Simulation summary

Compound	Space group	System	Theory	Remark	Formation energy per atom [eV atom⁻¹]	measured
Hf4CN2	P1, #1	P1 site ordering, fraction of unlike pairs = 25%	PBEsol	-	-1.38	-
Cu2HgTiS2Se2	Fmm2	-	r2SCAN	-	-0.65	-
ZnSc2HfO6	R-3	-	r2SCAN	-	-3.25	-
In-Al-Bi compound InAl3Bi4	P3m1, #156	-	rev-vdW-DF2	-	0.06	-
iridium germanide IrGe	P213, #198	-	PET-MAD-S 1.6 (machine-learned potential)	-	-0.16	IrGe (Pnma): formation enthalpy -66.21 kJ/mol, or -0.3431 eV/atom (direct synthesis calorimetry)
Na3VB6O13	P212121, #19	-	RPBE	it relaxed far from the starting structure	-2.26	-
lithium actinium rhodium oxide LiAc4RhO8	Cmmm, #65	-	r2SCAN	-	-2.97	-
rock-salt thorium nitride	Fm-3m, #225	-	r2SCAN+D4	-	-1.79	formation enthalpy -391.2 kJ/mol (298 K)
W-Mo-Al compound WMoAl10	P312, #149	-	r2SCAN+rVV10	-	-0.23	-
LiBaAgAs2	I-4m2	-	r2SCAN	-	-0.83	-
silver copper selenide AgCu3Se3	R-3, #148	-	r2SCAN	-	-0.15	-
copper tin oxide Cu4SnO4	Immm, #71	-	r2SCAN+rVV10	-	-0.89	-
BaAlCuS3	Cmcm	-	PBEsol	-	-1.21	-
Ba3ZnSb2O9	P63/mmc	-	PBE	-	-2.05	-
Au-In-Ga compound Au3In2Ga	Cmcm, #63	-	r2SCAN	-	-0.25	-
hafnium tin boride Hf2SnB	P63/mmc, #194	-	r2SCAN	-	-0.65	-